Simulation summary

In experiments on KY(TeO3)2 (Pnma), a = 13.563, b = 5.991, c = 8.56 Å (298 K, diffraction, on the paper's own axes).
Q: What does BEEF-vdW give for KY(TeO3)2 [Pnma]?
A: The lattice constant a is 13.920 Å, the lattice constant b is 6.086 Å and the lattice constant c is 8.927 Å.

Q: What does r2SCAN give for SrAuZn2Sn [I4mm]?
A: The lattice constant a is 4.482 Å, the lattice constant c is 11.28 Å, the density is 7.831 g/cm³ and the mean distance to the nearest neighbour is 2.804 Å.

Task: estimate the r2SCAN result for LaScAl2O6 [Imm2] (ε_biax = +0.8% in the (001) plane).
Answer: lattice constant a 5.342 Å, lattice constant b 7.473 Å, lattice constant c 5.202 Å, density 5.337 g/cm³, mean distance to the nearest neighbour 1.968 Å and shortest distance from Sc to its first shell of neighbours 2.147 Å

Q: What does HSE06 give for Ru2As2TeSe [P-1]?
A: The lattice constant a is 6.185 Å, the lattice constant b is 6.208 Å, the lattice constant c is 6.267 Å, the density is 8.385 g/cm³, the mean distance to the nearest neighbour is 2.456 Å and the shortest distance from Ru to its first shell of neighbours is 2.383 Å.

Task: estimate the r2SCAN result for TiNbNi2Zn2 [P-3m1] (-2% [1-100] uniaxial strain).
Answer: lattice constant a 4.198 Å, lattice constant c 5.136 Å, density 8.129 g/cm³, mean distance to the nearest neighbour 2.465 Å, shortest distance from Ti to its first shell of neighbours 2.568 Å and longest distance from Ti to its first shell of neighbours 2.788 Å

Q: What does r2SCAN give for Ir2RhGa6 [P-3m1]?
A: The lattice constant a is 4.152 Å and the lattice constant c is 10.14 Å.

As measured, YbPt2B (P6222) has a = 5.249, c = 7.874 Å (hexagonal CePt2B-type, powder X-ray diffraction).
Task: estimate the r2SCAN result for YbPt2B [P6222].
Answer: lattice constant a 5.389 Å and lattice constant c 7.664 Å

Q: What does r2SCAN give for Hf3Nb6Al5Hg [Amm2] (middle pair)?
A: The lattice constant a is 10.43 Å, the lattice constant b is 10.23 Å, the lattice constant c is 10.24 Å and the shortest distance between the two Hg atoms is 3.115 Å.

Task: estimate the r2SCAN result for Pb3CdSe3Te [R3m].
Answer: lattice constant a 4.345 Å and lattice constant c 42.55 Å

In the lab, unstrained TiRh (CuAu type, P4/mmm) shows a = 4.173 Å. In the lab, unstrained TiRh (phase not stated) shows a density of 8.31 g/cm³.
Task: estimate the r2SCAN result for tetragonal TiRh (ε_biax = -2% in the (001) plane).
Answer: lattice constant a 2.882 Å, lattice constant c 3.488 Å, density 8.640 g/cm³, mean distance to the nearest neighbour 2.682 Å, shortest distance from Ti to its first shell of neighbours 2.682 Å and longest distance from Ti to its first shell of neighbours 2.882 Å

Task: estimate the r2SCAN result for AlInGa2N2As2 [Pm] (ε_biax = +1.5% in the (001) plane).
Answer: lattice constant a 6.001 Å, lattice constant b 3.721 Å, lattice constant c 6.313 Å, density 5.410 g/cm³, mean distance to the nearest neighbour 2.124 Å and shortest distance from Ga to its first shell of neighbours 1.958 Å

Q: What does r2SCAN give for Ba2SrNBi [P4/mmm]?
A: The lattice constant a is 5.528 Å, the lattice constant c is 5.292 Å, the density is 6.010 g/cm³, the mean distance to the nearest neighbour is 2.929 Å and the mean distance from Sr to its 2 nearest neighbours is 2.646 Å.

In experiments on WOCl2 (monoclinic) at ambient pressure, the density is 5.92 g/cm³.
Q: What does r²SCAN+rVV10 give for tungsten(IV) oxydichloride [C2/m] (under 3 GPa pressure)?
A: The lattice constant a is 12.18 Å, the lattice constant b is 3.774 Å, the lattice constant c is 6.373 Å, the density is 6.376 g/cm³, the mean distance to the nearest neighbour is 2.154 Å and the shortest distance from W to its first shell of neighbours is 1.889 Å.

Task: estimate the PBEsol result for AgCu2MnSe4 [I-42m].
Answer: lattice constant a 5.608 Å and lattice constant c 10.72 Å

Q: What does r²SCAN+D3(BJ) give for TaPt3Se8 [C2/m] (under 6 GPa pressure)?
A: The lattice constant a is 21.42 Å, the lattice constant b is 3.637 Å, the lattice constant c is 6.334 Å, the density is 9.839 g/cm³, the mean distance to the nearest neighbour is 2.506 Å and the shortest distance from Se to its first shell of neighbours is 2.472 Å.

Experiment gives BaO2 (I4/mmm) a = 3.802, c = 6.779 Å (diffraction).
Task: estimate the LDA result for tetragonal barium dioxide [I4/mmm].
Answer: lattice constant a 3.734 Å and lattice constant c 6.640 Å